Calculations on a W0.25Mo0.75Se2/BiITe van der Waals heterostructure with r²SCAN+rVV10 yield an Eb of 14.06 meV/Å^2, an interlayer spacing of 3.617 Å and an interface dipole (ID) of 0.01 eV. Calculations on Sr3FeRuO7 in I4mm with HSE06 hybrid DFT yield a calculated electronic band gap of 0.32 eV. With r²SCAN+rVV10, we obtain for C18H10CrN2O6 in P-1 an E_hull of 376 meV atom⁻¹, an E_coh per atom of 5.42 eV per atom and a density ρ of 1.66 g/cm³. Calculations on a N-on-C substitution (site 2 of 3) in Zr4Ta2C5 in C2/m (1 of 15 replaced) with r²SCAN+SOC (remark: doubtful: it includes the strain energy of another functional's geometry) yield an energy of substitution of -1.48 eV. With HSE06 + SOC, we obtain for electrons as charge carriers in zircon-type yttrium orthoarsenate in I41/amd a Seebeck coefficient S at T = 900 K and doping concentration 1e+18 cm⁻³ of -541 uV/K, a Seebeck coefficient S at T = 900 K and doping concentration 1e+19 cm⁻³ of -344 uV/K and a Seebeck coefficient S at T = 900 K and doping concentration 1e+20 cm⁻³ of -162 uV/K. Calculations on Nb2V2Si4As3P in I4mm with MS1 yield a volume per atom of 14.9 Å³ per atom. Calculations on YPt4Cu in F-43m with r2SCAN meta-GGA yield a principal EFG component Vzz at the Y site of 0.00 ×10²¹ V/m² and a principal EFG component Vzz at the Cu site of 0.00 ×10²¹ V/m². Calculations on the RbO(011)/WSe2(0001) interface with r²SCAN+rVV10 with HSE06 band edges yield a valence band step from WSe2 to RbO of 0.378 eV and a conduction band step from WSe2 to RbO of 2.46 eV. Calculations on Na2TlSbSe4 in I-4m2 with HSE06 hybrid DFT yield a calculated electronic band gap of 0.00 eV. Calculations on LiHgPO4 in P-421m with r2SCAN meta-GGA yield a max. thickness-shear k² of 1.5 %, a largest effective e31 of a substrate-clamped film of 0.19 C m⁻² and a maximum harvesting FOM (e31,f)²/(ε_0ε_r) of 0.51 GPa. Calculations on C14H17F2NO4 in P-1 with r²SCAN+rVV10 yield a volume per atom of 8.3 Å³ per atom. Calculations on ScNiZn3Bi4 in P1 with r²SCAN+rVV10 yield a net magnetic moment μ of 0.00 μ_B/atom. With PET-OMat-S (machine-learned potential), we obtain for IrRuZnGa in F-43m a GH of 86.57 GPa, a Hill Young's modulus EH of 227.4 GPa, a c11 of 285.3 GPa, a c12 of 161.8 GPa, a c44 of 108.6 GPa and a Poisson's ratio (Voigt–Reuss–Hill average) of 0.313. With rev-vdW-DF2, we obtain for elemental sulfur (S) in P41212 (under an applied pressure of 4 GPa) a volume per atom of 19.4 Å³ per atom. Experimentally, S (Fddd) at ambient pressure has a volume of 25.78 Å³/atom (diffraction). With DFT (PBEsol), we obtain for RbK3Na2P2 in P3m1 a minimum optical phonon frequency ω_min at the Γ point (imaginary modes negative) of 60.96 cm⁻¹. With r2SCAN meta-GGA, we obtain for Bi6SeO12 in R-3 an enthalpy of formation of -1.12 eV per atom.